{"compound": "strontium platinum tin silicide (SrPtSnSi2)", "space_group": "I4mm", "method": "r²SCAN", "mean Bader basin volume V_Bader of Sr [Å3]": 18.5, "mean Bader basin volume V_Bader of Pt [Å3]": 26.7, "mean Bader basin volume V_Bader of Sn [Å3]": 25.0, "mean Bader basin volume V_Bader of Si [Å3]": 17.9}
{"compound": "intermetallic Mg16Al12Sn", "space_group": "I-43m", "method": "r²SCAN", "cell volume per atom [A^3/atom]": 19.8}
{"compound": "C8H6Se2", "space_group": "P21/c", "system": "on the lattice of C8H6S2", "method": "LDA", "theoretical E_g (direct) [eV]": 2.338}
{"compound": "CsCl-type MnRh", "system": "+1.6% biaxial strain in the (110) plane", "measured": "unstrained MnRh (Pm-3m): volume 14.20 Å³/atom (diffraction)", "method": "HSE06", "cell volume per atom [A^3/atom]": 15.0}
{"compound": "Sr2RuH6", "space_group": "Fm-3m", "method": "r²SCAN+D3(BJ)-ATM", "remark": "without LO-TO splitting", "highest phonon wavenumber at q = 0 (without LO–TO splitting) [cm^-1]": 1795}
{"compound": "Ni3InSn3", "space_group": "Cm", "method": "RPA@r²SCAN", "remark": "doubtful: it includes the strain energy of another functional's geometry", "formation energy from the elements [eV per atom]": -0.22}
{"compound": "intermetallic NbNi8Pt3", "space_group": "P3m1", "method": "r²SCAN", "net spin moment [μB/atom]": 0.39}
{"compound": "SrAgP3O9", "space_group": "P-1", "method": "r²SCAN", "cell volume per atom [A^3/atom]": 13.5}
{"compound": "Ra5Po4S", "space_group": "Immm", "method": "r²SCAN+rVV10", "energy above hull (E_hull) [meV atom⁻¹]": 38, "cohesive energy E_c [eV per atom]": 3.95, "ρ [g/cm3]": 7.11, "DFT+SOC formation energy [eV per atom]": -1.753}
{"compound": "monoclinic HfO2", "space_group": "P21/c", "system": "defect pair of the F interstitial and a Lu-on-Hf substitution (F_i–Lu_Hf)", "method": "PBE0", "remark": "the host may rearrange around Lu_Hf–F_i(-1); Lu_Hf–F_i can rearrange into a lower defect; the host may rearrange around F_i(0); F_i can rearrange into a lower defect", "binding energy of the complex (Lu_Hf⁻¹ + F_i⁰ -> (Lu_Hf–F_i)⁻¹, > 0 is attractive) [eV]": 0.47}
{"compound": "intermetallic LaPt2Zn2", "space_group": "P4/mmm", "method": "r²SCAN", "product of resistivity and electron mean free path along the c direction [10⁻¹⁶ Ω m²]": 23.98}
{"compound": "titanium ruthenium silicide (TiRuSi)", "space_group": "Pnma", "method": "r²SCAN + SOC", "remark": "The undoped crystal's own electrons and holes change the coefficient by 10 μV/K or more up to 10²¹ per cm³ at 300 K, up to 10²¹ at 600 K and up to 10²¹ at 900 K, and the second set's often at heavier doping and lower temperature too. Those values, of which some even have their sign reversed, hang on the overlap, and on giving electrons and holes the same relaxation time. HSE06 gives these bands no gap", "conductivity-to-relaxation-time ratio (undoped, a direction, 300 K) [×10¹⁸ per Ω m s]": 24, "conductivity-to-relaxation-time ratio (undoped, a direction, 600 K) [×10¹⁸ per Ω m s]": 30, "conductivity-to-relaxation-time ratio (undoped, a direction, 900 K) [×10¹⁸ per Ω m s]": 39, "intrinsic σ/τ along b at 300 K [×10¹⁸ per Ω m s]": 42, "intrinsic σ/τ along b at 600 K [×10¹⁸ per Ω m s]": 46, "intrinsic σ/τ along b at 900 K [×10¹⁸ per Ω m s]": 54}
{"compound": "B2Al4Sb3As3", "space_group": "P3m1", "method": "r²SCAN", "theoretical band-gap energy [eV]": 0.24}
{"compound": "lanthanum zinc iridium oxide (La2ZnIrO6)", "space_group": "P21/c", "system": "(010) surface plane, outermost layer half a layer of O, subsurface half a layer of O, La, O, ZnIr, O, La, 2 O, 2 O and La", "method": "r²SCAN", "γ_surf [J m⁻²]": 1.36}
{"compound": "C8H12O2", "space_group": "P21", "method": "r²SCAN+rVV10", "theoretical band-gap energy [eV]": 3.39}
{"compound": "VRuAs", "space_group": "F-43m", "system": "S on As's site, in the growth that favours it most", "method": "r²SCAN with HSE06 band edges", "remark": "further charges may be stable", "E_form (E_F at midgap) [eV]": 1.58}
{"compound": "magnesium zinc oxide (MgZn2O3)", "space_group": "Cc", "system": "holes in the valence band", "method": "r²SCAN + SOC", "thermopower S with 1e+18 carriers/cm³ at 900 K [uV/K]": 845, "thermopower S with 1e+19 carriers/cm³ at 900 K [uV/K]": 647, "thermopower S with 1e+20 carriers/cm³ at 900 K [uV/K]": 449, "thermopower S with 1e+21 carriers/cm³ at 900 K [uV/K]": 253}
{"compound": "MnCr2VO8", "space_group": "Cmmm", "method": "r²SCAN+U", "imaginary part of the interband dielectric function at 3 eV": 8.3, "imaginary part of the interband dielectric function at 5 eV": 7.1}
{"compound": "hexagonal La2O3", "space_group": "P-3m1", "system": "Zr on La's site next to a vacancy of La", "method": "r²SCAN", "metastable charge-state transition level (-1/-2) referenced to the VBM [eV]": 0.40}
{"compound": "Ba3Pd7Ge4", "space_group": "C2/m", "method": "r²SCAN", "resistivity × MFP, worst axis [×10⁻¹⁶ Ω m²]": 61.4}
{"compound": "magnesium gallium vanadium nitride (Mg2GaVN4)", "space_group": "Pmn21", "method": "HSE06", "theoretical band-gap energy [eV]": 3.62}
{"compound": "indium vanadium oxide (InVO4)", "space_group": "Cmcm", "system": "Ni-on-In substitution (Ni_In), in the growth that favours it most", "method": "r²SCAN with HSE06 band edges", "defect formation energy at the valence band maximum (q = +1) [eV]": 0.16, "defect formation energy at the valence band maximum (q = 0) [eV]": 1.40, "defect formation energy at the valence band maximum (q = -1) [eV]": 3.21}
{"compound": "SbS", "space_group": "P-3m1", "system": "-1% biaxial strain in the (0001) plane", "method": "r²SCAN+D3(BJ)", "relative change in the (0001) interplanar spacing [%]": 1.662}
{"compound": "hafnium tin sulfide (HfSnS3)", "space_group": "Pnma", "system": "Hf self-interstitial (Hf_i)", "method": "r²SCAN+rVV10 with HSE06 band edges", "remark": "further charges may be stable", "emission FWHM at 300 K for electron capture in charge state +4 [eV]": 0.29}